- cubic Al6Hf6N (space group Fd-3m): r²SCAN orientation-averaged linear expansion coefficient α(300 K) 7.8 ppm/°C, average linear CTE (300–1000 K) 8.4 ppm/°C, coefficient of thermal expansion at room temperature in the full quasiharmonic approximation 8.1 ppm/°C, mean Gruneisen coefficient γ(300 K) 1.44, isochoric temperature derivative of pressure at room temperature 3.1 MPa/K, zero-point lattice expansion ΔV/V 0.43 % of volume
- Zr2Ga (space group I4/mcm): r²SCAN orientation-averaged linear expansion coefficient α(300 K) 9.2 ppm/°C, average linear CTE (300–1000 K) 9.8 ppm/°C, coefficient of thermal expansion at room temperature in the full quasiharmonic approximation 9.6 ppm/°C, electronic contribution to the thermal expansion coefficient 0.3 ppm/°C, mean Gruneisen coefficient γ(300 K) 1.53, isochoric temperature derivative of pressure at room temperature 3.0 MPa/K
- SrAg2Si2 (space group I4/mmm): r²SCAN orientation-averaged linear expansion coefficient α(300 K) 16.9 ppm/°C, coefficient of thermal expansion at room temperature in the full quasiharmonic approximation 18.9 ppm/°C, mean Gruneisen coefficient γ(300 K) 1.98, isochoric temperature derivative of pressure at room temperature 3.8 MPa/K, zero-point lattice expansion ΔV/V 0.58 % of volume, equilibrium volume at room temperature 20.55 A^3/atom [measured: volume = 20.11 Å³/atom (diffraction)]
- Zr6Co7Al16 (space group Fm-3m): r²SCAN orientation-averaged linear expansion coefficient α(300 K) 8.5 ppm/°C, average linear CTE (300–1000 K) 9.2 ppm/°C, coefficient of thermal expansion at room temperature in the full quasiharmonic approximation 8.7 ppm/°C, electronic contribution to the thermal expansion coefficient -0.1 ppm/°C, mean Gruneisen coefficient γ(300 K) 1.38, isochoric temperature derivative of pressure at room temperature 3.4 MPa/K
- cubic ordered In0.25Ga0.75Sb (space group P-43m): r2SCAN+rVV10 orientation-averaged linear expansion coefficient α(300 K) 6.5 ppm/°C, average linear CTE (300–1000 K) 6.9 ppm/°C, coefficient of thermal expansion at room temperature in the full quasiharmonic approximation 6.7 ppm/°C, mean Gruneisen coefficient γ(300 K) 0.77, isochoric temperature derivative of pressure at room temperature 1.0 MPa/K, zero-point lattice expansion ΔV/V 0.31 % of volume
- cubic ordered ZnSe0.75S0.25 (space group P-43m): r²SCAN orientation-averaged linear expansion coefficient α(300 K) 7.9 ppm/°C, average linear CTE (300–1000 K) 8.5 ppm/°C, coefficient of thermal expansion at room temperature in the full quasiharmonic approximation 8.2 ppm/°C, mean Gruneisen coefficient γ(300 K) 0.90, isochoric temperature derivative of pressure at room temperature 1.6 MPa/K, zero-point lattice expansion ΔV/V 0.44 % of volume
- tetragonal ordered Mg0.5Zn0.5Se (space group P-4m2): r2SCAN+rVV10 orientation-averaged linear expansion coefficient α(300 K) 6.2 ppm/°C, average linear CTE (300–1000 K) 6.9 ppm/°C, coefficient of thermal expansion at room temperature in the full quasiharmonic approximation 6.4 ppm/°C, mean Gruneisen coefficient γ(300 K) 0.68, isochoric temperature derivative of pressure at room temperature 1.1 MPa/K, zero-point lattice expansion ΔV/V 0.44 % of volume